{"formula": "hexagonal Sc₄AuC₂S", "sg": "P-6m2", "xc": "r²SCAN", "Sc 3d partial density of states at the Fermi level per eV per Sc atom": 0.41, "Au 5d partial density of states at the Fermi level per eV per Au atom": 0.034, "C 2p partial density of states at the Fermi level per eV per C atom": 0.056, "S 3p partial density of states at the Fermi level per eV per S atom": 0.017}
{"formula": "In(101)/anti-anatase-type Mo₂N(001)", "xc": "r²SCAN+rVV10", "ideal work of separation [J m⁻²]": 2.04, "min(W_sep, 2γ_metal) [J m⁻²]": 1.03, "equilibrium wetting angle θeq [°]": 0, "interfacial separation [angstrom]": 2.10}
{"formula": "orthorhombic TeO₃", "sg": "Fddd", "xc": "r²SCAN", "modulus of elasticity in shear [GPa]": 26, "elastic modulus [GPa]": 69}
{"formula": "rhombohedral SrAlB₂O₆", "sg": "R-3", "xc": "HSE", "calculated band gap Eg [eV]": 0.00}
{"formula": "alpha-cristobalite GeO2", "sg": "P41212", "measured": "GeO2 (P42/mnm): electronic permittivity = 4.4 (along c); GeO2 (amorphous): refractive index = 1.603 (at 656 nm); GeO2 (hexagonal, P3121): size of the birefringence = 0.04", "xc": "GGA-PBEsol", "lowest zone-centre optic mode frequency (negative when imaginary) [cm-1]": 69.55, "average electronic part of the relative permittivity": 2.986, "long-wavelength refractive index n∞ averaged over polarisation directions": 1.728, "double refraction (ne − no)": -0.007}
{"formula": "Na2Ge3P3", "sg": "C2/m", "xc": "r²SCAN", "formation enthalpy [eV per atom]": -0.32}
{"formula": "filled skutterudite NdOs₄P₁₂", "xc": "r²SCAN", "density of states at the Fermi energy including spin-orbit interaction [per eV per atom]": 0.29}
{"formula": "P213 CoSi(111) on Pmn21 Ag3PS4(110)", "xc": "r²SCAN+rVV10", "remark": "this method failed a lab check: work of separation", "ideal work of separation [J m⁻²]": 1.87}
{"formula": "triclinic Mg₄Pt₃AuAlGa", "sg": "P1", "xc": "PET-OMat-S (machine-learned potential)", "aggregate shear-wave velocity VS [km/s]": 1.936, "θD^el [K]": 246.3}
{"formula": "Y3ScO6", "sg": "R-3", "case": "holes", "xc": "r²SCAN with spin–orbit coupling", "remark": "The holes are so heavy that they may hop rather than move in bands, which the calculation assumes", "maximum S²σ/τ at 300 K [×10¹⁰ W/(m K² s)]": 13, "maximum S²σ/τ at 600 K [×10¹⁰ W/(m K² s)]": 14, "maximum S²σ/τ at 900 K [×10¹⁰ W/(m K² s)]": 14}
{"formula": "tetragonal AlMoO(PO₄)₂", "sg": "P4/ncc", "xc": "r²SCAN+U", "bulk modulus B [GPa]": 33}
{"formula": "monoclinic Gd₂Zr₂O₇", "sg": "C2/m", "xc": "r²SCAN", "atomic volume [A^3/atom]": 16.8}
{"formula": "tetragonal Ba₂Pt₄In₃Sn", "sg": "P-4m2", "xc": "r²SCAN", "unscreened plasma energy of the conduction electrons [eV]": 4.00, "minimum Drude plasma frequency over polarization directions [eV]": 2.47, "lowest plasmon energy [eV]": 10.78, "negative of the ratio of the real to the imaginary part of the permittivity at 633 nm": 0.65, "αs (opaque sample) [%]": 37, "VLT (10 nm film) [%]": 37}
{"formula": "zinc-blende HgSe", "sg": "F-43m", "measured": "Debye temperature = 151 K (zincblende, from elastic constants, low-temperature limit)", "xc": "LDA", "vL [km/s]": 3.06, "shear wave velocity [km/s]": 1.34, "T_Debye [K]": 146}
{"formula": "hexagonal La₃AgSiSe₇", "sg": "P6₃", "case": "Zr-on-La substitution (Zr_La)", "xc": "r²SCAN with HSE06 band edges", "0–0 transition energy for hole capture starting from charge state 0 [eV]": 1.71, "lattice reorganization energy λ (h⁺ capture, initial q = 0) [eV]": 0.35, "mean phonon energy ħω for hole capture at q = 0 [meV]": 18, "Huang–Rhys factor (lower bound) for hole capture in the 0 charge state": 19.5, "classical hole capture barrier from the configuration coordinate diagram (initial charge 0) [eV]": 1.29, "PL peak position for radiative hole capture by the 0 charge state [eV]": 1.35}
{"formula": "tetragonal Pb₄ZrTi₃O₁₂(1 1 0) surface", "sg": "I4mm", "xc": "r²SCAN", "surface energy γ [J m⁻²]": 1.09}